First-principles data

Q: What does r2SCAN give for BeOsGe [#107]?
A: The heat of formation is -0.2 eV/atom.

Q: What does r2SCAN give for Nb$_2$Al$_3$ [#43]?
A: The Nb 4d PDOS at E$_F$ (states/eV/Nb atom) is 1.04 and the Al 3p PDOS at E$_F$ (states/eV/Al atom) is 0.14.

Task: estimate the a dielectric-dependent hybrid+SOC result for K0.5Ag0.5NbO3/Ba0.5Sr0.5TiO3 on Ba0.5Sr0.5TiO3(001).
Answer: valence band offset of the first layer with respect to the second layer 0.060 eV, theoretical energy gap of the first layer 2.721 eV and theoretical energy gap of the second layer 3.286 eV

Task: estimate the r2SCAN result for L10 VPt.
Answer: averaged V self-IFC 146 N/m and averaged Pt self-IFC 212 N/m

Task: estimate the HSE06 result for CeU2O6 [P-3m1].
Answer: maximum absolute site-projected moment within U spheres 1.44 Bohr magnetons and maximum absolute site-projected moment within Ce spheres 0.66 Bohr magnetons

Q: What does vdW-DF2 give for V$_3$In [#123] (remark: without LO-TO splitting)?
A: The ω$_{max}$(Γ) is 269 cm^-1.

Q: What does G₀W₀@r2SCAN give for CuFeS2 [I-42d] (on the r2SCAN structure)?
A: The theoretical direct gap E$_g$^dir is 1.03 eV.
Experiment gives CuFeS2 (I-42d) a smallest direct gap of 0.76 eV (film, spectroscopic ellipsometry).

Task: estimate the SevenNet-l3i5 (machine-learned potential) result for CuCoAl [#189].
Answer: Voigt–Reuss–Hill shear modulus 38.14 GPa, E$_{VRH}$ 104.8 GPa, elastic stiffness c11 214.1 GPa, elastic stiffness c12 121.3 GPa, elastic stiffness c13 93.54 GPa and elastic stiffness c33 211.7 GPa